Measured properties

Q: What cell volume has been measured for Sn (Fd-3m, 8 atoms per cell, diffraction)?
A: 273.5 Å³, or 34.19 Å³ per atom.